First-principles data

With r2SCAN, we obtain for Nb2Ta3 (C2/m) a cell volume per atom of 18.1 Å³/atom.
With r2SCAN, we obtain for tetragonal Mg$_5$Rh$_2$AgBi$_2$ (P4/mbm, No. 127) a cell volume per atom of 20.4 Å³/atom.
With r2SCAN, we obtain for tetragonal ordered Hf$_{0.2}$Ti$_{0.8}$Mn (P4/mmm, No. 123) a cell volume per atom of 15.0 Å³/atom.
Calculations on Ti (Fm-3m) (no spin) with r2SCAN yield a cell volume per atom of 17.4 Å³/atom. Experimentally, Ti (P63/mmc) has a volume of 17.66 Å³/atom (diffraction).